First-principles data

[a Pourbaix diagram (r2SCAN, with tabulated energies of ions and oxides)] Ca2ZnAsN in P21/m, pH: 7: Gibbs free energy relative to the stable Pourbaix phases at 1.23 V and pH 7 = 4.01 eV atom⁻¹, fraction of atoms, not counting oxygen and hydrogen, that pass into solution or the gas phase at pH 7 and a potential of 1.23 V = 67 %, volume of oxygen-bearing solid decomposition products relative to the original volume at 1.23 V and pH 7 = 1.1